PET-OMat-S (machine-learned potential) gives Al3Pt2 in P-3m1 a lowest zone-center optical phonon frequency (negative if imaginary) of 105.3 cm^-1. HSE06 gives CsKO2Cl in Cm (on the lattice of CsRbO2Cl) a lowest zone-center optical phonon frequency (negative if imaginary) of 54.96 cm^-1. LDA predicts that γ-GaSe in R3m (+4.5% shear strain between [11-20] and [1-100]) has a lowest zone-center optical phonon frequency (negative if imaginary) of 55.60 cm^-1. PBEsol gives VNbMoP3 in R3 (-0.8% biaxial strain in the (0001) plane) a lowest zone-center optical phonon frequency (negative if imaginary) of 207.3 cm^-1. PBEsol gives Cl6Cs2Zr in P-3m1 a lowest zone-center optical phonon frequency (negative if imaginary) of 40.94 cm^-1, a mean clamped-ion dielectric constant of 3.184, a polarization-averaged long-wavelength refractive index of 1.784 and a linear birefringence (e-ray index minus o-ray index) of -0.032. r²SCAN predicts that rhombohedral perovskite AlLaO3 (+1.6% biaxial strain in the (10-10) plane) has a lowest zone-center optical phonon frequency (negative if imaginary) of 55.69 cm^-1, a directionally averaged lattice thermal conductivity κL at 300 K of 9.415 W/mK and an isotropic average of the lattice thermal conductivity tensor at 300 K in the absence of isotopic disorder of 9.422 W/mK. In experiments on unstrained AlLaO3 (R-3c), the thermal conductivity is 11.5 W/(m K) (295 K, dc heated bar). HSE06 gives AgCaMg in I4mm a lowest zone-center optical phonon frequency (negative if imaginary) of 113.0 cm^-1. PBEsol predicts that GeH3Rb in R3m (on the lattice of CsGeH3) has a lowest zone-center optical phonon frequency (negative if imaginary) of 42.87 cm^-1. r²SCAN gives AlBCu2Se4 in I-4 (-1.5% uniaxial strain along [001]) a lowest zone-center optical phonon frequency (negative if imaginary) of 67.37 cm^-1. PET-OMAD-S (machine-learned potential) predicts that Ruddlesden-Popper Sr2TiO4 in I4/mmm (+1% biaxial strain in the (110) plane) has a lowest zone-center optical phonon frequency (negative if imaginary) of 104.8 cm^-1, a directionally averaged lattice thermal conductivity κL at 300 K of 4.536 W/mK, a phonon thermal conductivity κph in the plane normal to c at 300 K of 5.261 W/mK, a phonon thermal conductivity along the c-axis at 300 K of 3.086 W/mK and an isotropic average of the lattice thermal conductivity tensor at 300 K in the absence of isotopic disorder of 4.547 W/mK. In experiments on Sr2TiO4 (I4/mmm), the thermal conductivity is 2.9 W/(m K) (film, 200 nm, along c, 295 K, time-domain thermoreflectance). r²SCAN predicts that HfMgPtZn in F-43m (-0.75% biaxial strain in the (001) plane) has a lowest zone-center optical phonon frequency (negative if imaginary) of 95.78 cm^-1. MACE-MPA-0 (machine-learned potential) gives C40 Si2W (+1% uniaxial strain along [1-100], other dimensions held) a lowest zone-center optical phonon frequency (negative if imaginary) of 117.1 cm^-1. BEEF-vdW predicts that 2H-NbS2 in P63/mmc (+2.4% biaxial strain in the (0001) plane) has a lowest zone-center optical phonon frequency (negative if imaginary) of 20.03 cm^-1. PBEsol gives Li3PSe3Te in Cm a lowest zone-center optical phonon frequency (negative if imaginary) of 35.91 cm^-1, a mean clamped-ion dielectric constant of 6.276 and a polarization-averaged long-wavelength refractive index of 2.505. PBEsol gives HfO3Sr in Cmcm a lowest zone-center optical phonon frequency (negative if imaginary) of 56.64 cm^-1. HSE06 predicts that B4NiW3 in Cm has a lowest zone-center optical phonon frequency (negative if imaginary) of 98.65 cm^-1. r²SCAN gives Co2CuZr2 in Immm a lowest zone-center optical phonon frequency (negative if imaginary) of 133.0 cm^-1. HISS predicts that CuAsS in P-3m1 (-2.4% biaxial strain in the (10-10) plane) has a lowest zone-center optical phonon frequency (negative if imaginary) of 53.05 cm^-1. r2SCAN+D4 gives CdO8S2Sr in R-3 (on the lattice of SrMgS2O8) a lowest zone-center optical phonon frequency (negative if imaginary) of 98.16 cm^-1, a mean clamped-ion dielectric constant of 2.907, a polarization-averaged long-wavelength refractive index of 1.705 and a linear birefringence (e-ray index minus o-ray index) of -0.012. PBEsol gives BrClH2K4 in P2/m (+1.5% biaxial strain in the (001) plane) a lowest zone-center optical phonon frequency (negative if imaginary) of 53.16 cm^-1. LDA predicts that AlN2Y in C2/m has a lowest zone-center optical phonon frequency (negative if imaginary) of 159.3 cm^-1. PBEsol predicts that Cr7Ge in Pm-3 (-0.5% biaxial strain in the (001) plane) has a lowest zone-center optical phonon frequency (negative if imaginary) of 162.2 cm^-1. r2SCAN+rVV10 predicts that CrSe2 in R-3m has a lowest zone-center optical phonon frequency (negative if imaginary) of 142.3 cm^-1. r²SCAN gives ordered Cd0.25Zn0.75S in Amm2 (-0.8% biaxial strain in the (001) plane) a lowest zone-center optical phonon frequency (negative if imaginary) of 49.17 cm^-1, a mean clamped-ion dielectric constant of 5.476 and a polarization-averaged long-wavelength refractive index of 2.340.